Simulation summary

Hg4SiGe3 in Pmm2 was studied in r²SCAN, where its lowest ω_opt(Γ) (< 0 if imaginary) equals 11.99 cm-1.
beta-gallium sesquioxide ((100) plane strained biaxially by -1.2%) was studied in PBEsol, where its lowest ω_opt(Γ) (< 0 if imaginary) equals 104.1 cm-1, its mean electronic dielectric constant ε∞ equals 4.145 and its long-wavelength index of refraction (isotropic average) equals 2.036. As measured, unstrained Ga2O3 (C2/m) has an electronic permittivity of 3.7 (from n squared) and a refractive index of 1.93.
orthorhombic Mg3Sr2O5 in #71 (uniaxial [001] strain of +1.6%, laterally clamped) was studied in PBEsol, where its lowest ω_opt(Γ) (< 0 if imaginary) equals -99.07 cm-1, its mean electronic dielectric constant ε∞ equals 3.825 and its long-wavelength index of refraction (isotropic average) equals 1.956.
rock-salt SrO in Fm-3m (-1.2% biaxial strain in the (110) plane) was studied in PBEsol, where its lowest ω_opt(Γ) (< 0 if imaginary) equals 205.4 cm-1, its mean electronic dielectric constant ε∞ equals 3.895 and its long-wavelength index of refraction (isotropic average) equals 1.974. In experiments on unstrained SrO (Fm-3m), the electronic permittivity is 3.46 and the refractive index is 1.87 (at 589.3 nm, 293 K).
Within LDA+SOC, cubic In4Sb3Bi in #215 ((001) plane strained biaxially by +3%) is found to have a lowest ω_opt(Γ) (< 0 if imaginary) of 31.43 cm-1.
tetragonal Al2Co3V in #123 (lattice fixed to that of VCo3Ga2) was studied in PBEsol, where its lowest ω_opt(Γ) (< 0 if imaginary) equals 138.5 cm-1.
rhombohedral RbSbTe2 in #166 was studied in PBEsol, where its lowest ω_opt(Γ) (< 0 if imaginary) equals 57.10 cm-1.
trigonal Zr2Hf2C in #164 was studied in HSEsol, where its lowest ω_opt(Γ) (< 0 if imaginary) equals 58.10 cm-1.
GeSi4C5 in Cm was studied in PBEsol, where its lowest ω_opt(Γ) (< 0 if imaginary) equals 151.2 cm-1.
tetragonal SnNi6As in #123 was studied in PET-OMat-S (machine-learned potential), where its lowest ω_opt(Γ) (< 0 if imaginary) equals 109.9 cm-1.
Within PBEsol, rhombohedral Al4CuCoRh2 in #166 is found to have a lowest ω_opt(Γ) (< 0 if imaginary) of 105.1 cm-1.
orthorhombic ZrV2N in #65 was studied in PBEsol, where its lowest ω_opt(Γ) (< 0 if imaginary) equals 164.8 cm-1.